YTlP2S6 (#4); DFT (r2SCAN); shear modulus 12.8 GPa; Young's modulus 32.7 GPa; Poisson ratio 0.28; density 3.78 g/cm³; hydrostatic bulk modulus 22.7 GPa; universal anisotropy index 1.4
PtIrRuNb (#47); DFT (r2SCAN); shear modulus 190 GPa; Young's modulus 473 GPa; Poisson ratio 0.24; density 16.2 g/cm³; hydrostatic bulk modulus 307 GPa; universal anisotropy index 0.32
Pt16Pd4As5Se11 (#1); DFT (r2SCAN); shear modulus 46 GPa; Young's modulus 124 GPa
Ca2Sr3Sb3 (#193); r²SCAN+rVV10; shear modulus 26.1 GPa; Young's modulus 63.4 GPa; Poisson ratio 0.21; density 4.37 g/cm³; hydrostatic bulk modulus 35.7 GPa; universal anisotropy index 0.31
LiMgPdSn-type RuCoVSi; DFT (r2SCAN); shear modulus 96 GPa
Nd(HCO2)(SO4)·H2O (P41); r²SCAN+rVV10; shear modulus 27 GPa; Young's modulus 68 GPa
Ruddlesden–Popper Ru2Sr3O7 (#68); DFT (r2SCAN); shear modulus 59 GPa
Sc2SbS (#62); DFT (r2SCAN); shear modulus 52.4 GPa; Young's modulus 130 GPa; Poisson ratio 0.24; density 4.58 g/cm³; hydrostatic bulk modulus 82.3 GPa; universal anisotropy index 0.25
PdTlTe (#62); DFT (r2SCAN); shear modulus 7 GPa; Young's modulus 19 GPa
Ga11O15N (#1); DFT (r2SCAN); shear modulus 89.9 GPa; Young's modulus 234 GPa; Poisson ratio 0.30; density 6.07 g/cm³; hydrostatic bulk modulus 197 GPa; universal anisotropy index 0.88
Hf3Cu4Si6 (I4/mmm); DFT (r2SCAN); shear modulus 93.8 GPa; Young's modulus 232 GPa; Poisson ratio 0.24; density 8.38 g/cm³; hydrostatic bulk modulus 146 GPa; universal anisotropy index 0.30
Ga5CoSc (#123); DFT (r2SCAN); shear modulus 60.3 GPa; Young's modulus 152 GPa; Poisson ratio 0.26; density 6.81 g/cm³; hydrostatic bulk modulus 105 GPa; universal anisotropy index 0.15
AgSF (#2); DFT (r2SCAN); shear modulus 9.6 GPa; Young's modulus 27.1 GPa; Poisson ratio 0.41; density 5.15 g/cm³; hydrostatic bulk modulus 30.6 GPa; universal anisotropy index 13
RuTeSe (P213); r²SCAN+rVV10; shear modulus 93 GPa; Young's modulus 227 GPa
AlCr4 (#87); DFT (r2SCAN); shear modulus 127 GPa; Young's modulus 278 GPa
Sr4CrMoO8 (C2/m); r²SCAN+U; shear modulus 79.3 GPa; Young's modulus 200 GPa; Poisson ratio 0.26; density 5.44 g/cm³; hydrostatic bulk modulus 138 GPa; universal anisotropy index 0.16
HfTa5Mo6 (Immm); DFT (r2SCAN); shear modulus 63 GPa; Young's modulus 173 GPa
WScSr2O6 (#2); r²SCAN+U; shear modulus 54.8 GPa; Young's modulus 148 GPa; Poisson ratio 0.35; density 6.40 g/cm³; hydrostatic bulk modulus 163 GPa; universal anisotropy index 2.4
In (#194); DFT (r2SCAN); shear modulus 3.8 GPa; Young's modulus 11.2 GPa; Poisson ratio 0.46; density 7.25 g/cm³; hydrostatic bulk modulus 41.7 GPa; universal anisotropy index 0.90; vs measured: In (A6, I4/mmm): shear modulus = 3.68 GPa, Young's modulus = 10.6 GPa; In (I4/mmm): Poisson's ratio = 0.45 (polycrystal, ultrasonic pulse-echo); In (face-centred tetragonal, I4/mmm): density = 7.31 g/cm³ (293 K); In (fct, I4/mmm): bulk modulus = 41.1 GPa
Sn4Cu3CaO12 (#204); DFT (r2SCAN); shear modulus 95.6 GPa; Young's modulus 248 GPa; Poisson ratio 0.29; density 6.62 g/cm³; hydrostatic bulk modulus 201 GPa; universal anisotropy index 0.10
Pd2BaP4 (#139); DFT (r2SCAN); shear modulus 36.3 GPa; Young's modulus 96.8 GPa; Poisson ratio 0.33; density 5.64 g/cm³; hydrostatic bulk modulus 96.5 GPa; universal anisotropy index 0.18
In2MgSr8 (#71); DFT (r2SCAN); shear modulus 11.3 GPa; Young's modulus 28.0 GPa; Poisson ratio 0.24; density 3.44 g/cm³; hydrostatic bulk modulus 17.6 GPa; universal anisotropy index 0.80
CoTi3C4 (#65); DFT (r2SCAN); shear modulus 177 GPa; Young's modulus 435 GPa
MoWFeBa3O9 (#99); DFT (r2SCAN); shear modulus 85 GPa; Young's modulus 210 GPa